| Formula | Symmetry | Case | Method | Remark | Result | measured |
|---|---|---|---|---|---|---|
| FeB-type MnB | Pnma | - | r2SCAN | - | minimum B–B interatomic distance 1.80 Å; nearest-neighbour bond length d(Mn–B) 2.16 Å | - |
| Sb(01-12)/1L α-In<sub>2</sub>Se<sub>3</sub> (tetrahedral In down) junction | - | - | r²SCAN+rVV10 | - | work of separation without relaxation 0.278 J/m²; interfacial separation d<sub>int</sub> 3.441 Å; contact work function 4.254 eV; vacuum level shift on adding the 2D layer 1.445 eV | - |
| NaLiCdO<sub>2</sub> | C2/m | under biaxial strain of +2.25% in the (001) plane | r²SCAN+D3(BJ) | - | elastic strain energy 5.047 meV per atom; avg. in-plane stress (+ = tension) 2.776 GPa | - |
| Pt<sub>9</sub>Al<sub>2</sub>Sb | P4/mmm | - | r2SCAN | - | average Bader volume per Pt atom 17.6 Å³; average Bader volume per Al atom 5.2 Å³; average Bader volume per Sb atom 14.8 Å³ | - |
| Zn2GaAsO6 | C2/c | electrons | r²SCAN with spin–orbit coupling | - | thermopower at room temperature for a doping level of 1e+18 cm⁻³ -324 uV/K; thermopower at room temperature for a doping level of 1e+19 cm⁻³ -144 uV/K; thermopower at room temperature for a doping level of 1e+20 cm⁻³ -39 uV/K | - |
| MoPt<sub>2</sub> | Immm | -1% uniaxial deformation along [010] | r2SCAN | - | cell length a 2.771 Å; length of lattice vector b 3.916 Å; c lattice constant 8.332 Å; ρ<sub>calc</sub> 17.86 g/cm^3; average nearest-neighbour interatomic distance 2.732 Å; minimum first-shell distance around Mo 2.757 Å | MoPt2 (Immm): a = 2.748, b = 3.915, c = 8.238 Å (diffraction, on the paper's own axes) |
| VRu<sub>4</sub>Si<sub>3</sub> | P4/mmm | - | r²SCAN with spin–orbit coupling | - | orbital magnetic moment of vanadium with spins along c -0.007 μB; V orbital moment for magnetization along the a axis -0.016 μB | - |
| Li<sub>2</sub>Mn<sub>2</sub>Br<sub>7</sub> | C2/m | - | r²SCAN+U+rVV10 | - | effective electron mass at 3° to the [101] direction 0.99 m_0; electron effective mass along the b axis 2.5 m_0; effective electron mass at 7° to the [10−1] direction 3.1 m_0 | - |
| V3Mo2 | R-3m | (11-20) surface, 8.5 Å film | HSE06 | - | theoretical bandgap energy 0.00 eV | - |
| ScB<sub>12</sub>(110) on top of Sn(101) | - | - | r²SCAN+rVV10 | - | work per unit area to separate the interface into two free surfaces 1.85 J/m²; shortest interfacial contact distance 2.35 Å; contact potential across the interface 0.000606 eV | - |
| Y<sub>3</sub>Pt<sub>2</sub>Ag<sub>3</sub> | P-62m | - | SevenNet-0 (machine-learned potential) | - | bulk modulus B 83 GPa | - |
| yttrium monoaluminate perovskite | - | vacancy-mediated O self-diffusion, ion charge: -2, path: the easiest | HSE06 on a learned potential's paths | - | E<sub>mig</sub> 0.56 eV | - |
| Cs<sub>2</sub>NbI<sub>2</sub>Br<sub>4</sub> | I4/mmm | - | r²SCAN+rVV10 | - | phonon free energy F<sub>ph</sub>(50 K) 14 meV per atom; phonon free energy F<sub>ph</sub>(100 K) 3 meV per atom; phonon free energy F<sub>ph</sub>(200 K) -33 meV per atom; phonon free energy F<sub>ph</sub>(298 K) -81 meV per atom; phonon free energy F<sub>ph</sub>(600 K) -273 meV per atom; phonon free energy F<sub>ph</sub>(1000 K) -587 meV per atom | - |
| SbSeCl | P63mc | - | SCAN+rVV10 | - | cell volume per atom 28.0 Å³ per atom | - |
| iron diarsenide (FeAs<sub>2</sub>) | Pnnm | H in an interstitial position (H<sub>i</sub>), at the allowed chemical potentials that minimize its formation energy | r²SCAN with HSE06 band edges | further charges may be stable | E<sub>f</sub>(q = +1, E<sub>F</sub> = E<sub>VBM</sub>) 0.69 eV | - |
| Li<sub>6</sub>TaBiO<sub>8</sub> | Fmm2 | - | G0W0+BSE | - | electron–hole binding energy of the lowest direct excitonic state 1.322 eV; energy of the first bright exciton 3.418 eV; BSE refractive index at 589 nm 1.985 | - |
| LiTlFeBr<sub>4</sub> | I-4 | - | HSE06 | - | theoretical minimum direct band gap 3.62 eV; theoretical SOC-corrected band gap 3.53 eV | - |
| orthorhombic AuTe2Cl | Cmcm, no. 63 | - | r²SCAN+rVV10 | - | interband ε<sub>2</sub> at 3 eV 9.9; interband ε<sub>2</sub> at 5 eV 6.9 | - |
| SbO<sub>2</sub>F | Cc | - | r2SCAN | signs depend on the cell's orientation | electronic part of the linear electro-optic coefficient r<sub>31</sub> -1.63 pm/V; electronic part of the linear electro-optic coefficient r<sub>11</sub> -1.74 pm/V; electronic part of the linear electro-optic coefficient r<sub>33</sub> -1.67 pm/V; electronic part of the linear electro-optic coefficient r<sub>53</sub> -1.58 pm/V; electronic part of the linear electro-optic coefficient r<sub>21</sub> -0.57 pm/V; electronic part of the linear electro-optic coefficient r<sub>62</sub> -0.50 pm/V | - |
| Mo(110) on BeO(10−10) (wurtzite structure) | - | - | r²SCAN+rVV10 | - | equilibrium interface separation d<sub>eq</sub> 2.29 Å | - |
| Fe<sub>4</sub>Ir<sub>2</sub>GaSi | P-4m2 | - | PBEsol | - | electron-phonon coupling strength in the minority spin channel 0.35; electron–phonon transport coupling constant λ<sub>tr</sub> for minority-spin carriers 0.39 | - |
| Hf<sub>2</sub>V<sub>2</sub>Zn<sub>3</sub> | P6/mmm | - | r2SCAN | - | total magnetic moment per atom 0.00 μB/atom | - |
| YIr2Ga2 | P4/nmm | - | r2SCAN | - | bare Drude plasma energy 4.29 eV; lowest of the three principal unscreened plasma energies 3.42 eV; energy of the lowest-lying plasmon 14.68 eV; plasmonic quality factor −ε<sub>1</sub>/ε<sub>2</sub> at 633 nm 0.01; α<sub>s</sub> (opaque sample) 42 %; visible transmittance T<sub>vis</sub> at a film thickness of 10 nm 22 % | - |
| Y<sub>2</sub>CoGa | P2<sub>1</sub>/m | - | r2SCAN | - | bulk modulus B 64 GPa | - |
| amorphous Ba0.8Si0.2O1.2 on GaN | - | - | r²SCAN with hybrid band edges | a learned potential made the glass; this method failed a lab check: barrier for electrons | CBO (Ba<sub>0.8</sub>Si<sub>0.2</sub>O<sub>1.2</sub> − GaN) 1.479 eV | - |
| Ag2HgSiTe3Se | Cm | - | r²SCAN+rVV10 | - | elastic constant C<sub>46</sub> -1.1 GPa | - |
| zinc(II) selenide (ZnSe) | R-3m | - | rev-vdW-DF2 | - | theoretical min. direct gap 1.557 eV | ZnSe (zincblende, F-43m): band gap = 2.82 eV (0 K) |
| Bi<sub>2</sub>CoMnO<sub>6</sub> | C2/c | - | r²SCAN+U | - | absolute value of eQV_zz/h at the cobalt nucleus 100 MHz; Co NQR frequency ν<sub>NQR</sub> (highest line) 21.2 MHz; V<sub>zz</sub> at the Mn nucleus -1.87 ×10²¹ V/m²; EFG asymmetry parameter η at the Mn site 0.77; absolute value of eQV_zz/h at the manganese nucleus 14.9 MHz; Mn NQR frequency ν<sub>NQR</sub> (highest line) 4.10 MHz | - |
| Y2InAs | Cmcm | - | r²SCAN+rVV10 | - | real part of the relative permittivity at 633 nm 4.3; imaginary dielectric function ε<sub>2</sub>(633 nm) 14 | - |
| Y<sub>6</sub>SnGe<sub>2</sub>Te<sub>3</sub> | C2/m | - | r²SCAN+rVV10 | - | V<sub>zz</sub> at the Sn nucleus 3.13 ×10²¹ V/m²; EFG asymmetry parameter η at the Sn site 0.53; V<sub>zz</sub> at the Ge nucleus 0.79 ×10²¹ V/m²; EFG asymmetry parameter η at the Ge site 0.07; absolute value of eQV_zz/h at the germanium nucleus 3.76 MHz; Ge NQR frequency ν<sub>NQR</sub> (highest line) 0.626 MHz | - |
| Y2Sc3Ni2 | C2/m | - | r2SCAN | - | maximum integrated spin magnetization within an atomic sphere 0.14 μB | - |
| Rb2ZnMnCl6 | Fm-3m | - | HSE06 | - | theoretical bandgap energy 3.47 eV | - |